Calculated properties

Within r²SCAN+rVV10, Tl2SrPaBr8 (P2/m) is found to have an average Bader volume of Tl of 33.5 Å^3, an average Bader volume of Sr of 20.4 Å^3, an average Bader volume of Pa of 20.9 Å^3 and an average Bader volume of Br of 41.3 Å^3.
glassy N24Si76 (ρ = 2.463 g/cm³) was studied in r²SCAN with HSE06's shift (remark: a learned potential made the glass; this method failed a lab check: refractive index), where its index of refraction at 633 nm equals 3.666.
HgK2O2 (I4/mmm) was studied in r2SCAN, where its in-plane (ab) hole effective mass equals 3.1 mₑ.
Within r2SCAN, Hf2O (Pnnm) is found to have a number of 5d electrons per hafnium atom in filled states of 2.8, a mean energy of the filled hafnium 5d states measured from the Fermi level of -2.36 eV, a number of 2p electrons per oxygen atom in filled states of 4.8 and a mean energy of the filled oxygen 2p states measured from the Fermi level of -7.44 eV.
Within r²SCAN + spin-orbit coupling, CB electrons in Ga3LaSrO7 (Cmm2) is found to have a thermopower S with 1e+18 carriers/cm³ at 600 K of -467 uV/K, a thermopower S with 1e+19 carriers/cm³ at 600 K of -272 uV/K and a thermopower S with 1e+20 carriers/cm³ at 600 K of -106 uV/K.
Within HSE06, Cs2PbCl2At2 (I4/mmm) (at 1.5 GPa) is found to have a calculated Eg of 2.93 eV.
CaMn3Ge (C2) was studied in r2SCAN, where its total magnetic moment per atom equals 0.00 μ_B/atom.
the 413 MAX phase AlTi4N3(0001)/rosiaite-type PbSb2O6(11-20) interface was studied in r²SCAN+rVV10, where its smallest cross-interface atomic separation equals 1.99 Å and its interface dipole barrier equals 0.41 eV.
Cu2Sr3Ge3 (Cmcm) was studied in r2SCAN, where its density of states at the Fermi level equals 0.55 per eV per atom.
Within r2SCAN, Zr4CrZn3 (P4/mmm) is found to have a C11 of 148 GPa, a C12 of 88.8 GPa, a C13 of 89.8 GPa, a C33 of 136 GPa, a C44 of 72.1 GPa and a C66 of 66.3 GPa.
Within r²SCAN with HSE06 band edges, La on BAs(110) (remark: this method failed a lab check: a barrier's change between two contacts on one III–V crystal; this method failed a lab check: a barrier's change between two nitrides or other such compounds on Si or Ge) is found to have a φBn of 1.44 eV and a φBp of 0.322 eV.
calcium nitride chloride (Ca2NCl) (R-3m) (600 K) was studied in r2SCAN, where its lattice contribution to the thermal conductivity along a within one grain of size 100 nm equals 3.7 W/m-K, its single-grain lattice thermal conductivity κl (b axis, 100 nm grain) equals 3.7 W/m-K and its lattice thermal conductivity along the c axis within a single 100 nm grain equals 1.7 W/m-K.
Within r2SCAN, Fe2AlB2 (Pbam) (elements: metals) is found to have a lowest energy change on exchanging the positions of two dissimilar atoms of 2.27 eV.
Within r2SCAN, Sn2InZnBa (I-4m2) is found to have a CIE L* of 83, a CIE a* of 0.00, a yellowness (b*) of 1 and a C* of 1.
Experiment gives BaSe (Fm-3m) a highest zone-centre phonon of 100 cm⁻¹ (infrared reflection TO mode). rock-salt BaSe (Fm-3m) was studied in r²SCAN+D4 (remark: without LO-TO splitting), where its highest-frequency Γ mode without LO–TO splitting equals 109 1/cm.
BaSrIn2Sn2 (P63/mmc) was studied in r2SCAN, where its number of 5p electrons per barium atom in filled states equals 6.0, its mean energy of the filled barium 5p states measured from the Fermi level equals -14.49 eV, its number of 5s electrons per indium atom in filled states equals 1.3, its mean energy of the filled indium 5s states measured from the Fermi level equals -6.23 eV, its number of 5p electrons per indium atom in filled states equals 2.3 and its mean energy of the filled indium 5p states measured from the Fermi level equals -3.06 eV.
AgGe2As3 (Cc) was studied in r²SCAN + spin-orbit coupling (remark: The undoped crystal's own electrons and holes change the coefficient by 10 μV/K or more up to 10²⁰ per cm³ at 300 K, up to 10²⁰ at 600 K and up to 10²¹ at 900 K, and the second set's often at heavier doping and lower temperature too. Those values, of which some even have their sign reversed, hang on the overlap, and on giving electrons and holes the same relaxation time. r2SCAN can close a real gap. HSE06 gives these bands no gap), where its σ/τ at zero doping and T = 300 K equals 21 ×10¹⁸ per Ω m s, its σ/τ at zero doping and T = 600 K equals 24 ×10¹⁸ per Ω m s and its σ/τ at zero doping and T = 900 K equals 28 ×10¹⁸ per Ω m s.
MoScO4 (Pbcn) was studied in r²SCAN+U, where its mh* along a equals 1.8 mₑ and its hole effective mass along the b axis equals 2.5 mₑ.
Within r²SCAN+rVV10, the cementite-type Cr3C(010)/InSe(0001) [P-6m2] interface is found to have a smallest cross-interface atomic separation of 2.35 Å and an interface dipole barrier of -0.46 eV.
Within r²SCAN+D3(BJ), PtSnVSe6 (Cm) (ferromagnetically ordered) is found to have a D(E) averaged from about 0.4 eV below to about 0.4 eV above EF of 0.429 states/eV per atom, a near-EF spin polarization of 44.97 % and a largest atomic spin magnetic moment of 1.620 Bohr magnetons.
In2Ge3O2 (P-421m) was studied in r2SCAN, where its crystal density equals 5.42 g/cm^3 and its crystal binding energy relative to isolated atoms equals 4.02 eV atom⁻¹.
Ag on Cd's site in AgCd2GaS4 (I-42m) (in the growth that favours it most) was studied in r²SCAN with HSE06 band edges, where its formation energy with the Fermi level at midgap equals 0.34 eV.
Within r2SCAN, a dilute Ni dopant in CoNbAs (Pnma) (remark: it replaces Co; with a chemical potential of 0.0 eV for the replaced atom) is found to have a solution energy E_sol (elemental solute reference) of -0.14 eV.
Sb4SSe3Te2 (R3m) was studied in HSE06+D3(BJ), where its calculated Eg equals 0.46 eV.